First-principles data

1. tetragonal ZnMnTe2 (P-4m2): r²SCAN+rVV10 calculated least direct gap 1.94 eV, calculated band gap with spin-orbit coupling 1.63 eV; vs measured: ZnMnTe2 (alloy, F-43m): optical gap 2.0 eV (UV-vis-NIR absorption edge)
2. orthorhombic perovskite sodium metatantalate (Pnma): HSE calculated least direct gap 4.21 eV, calculated band gap with spin-orbit coupling 4.11 eV, calculated least direct gap with spin-orbit coupling 4.11 eV; vs measured: band gap 4.1 eV (orthorhombic, direct)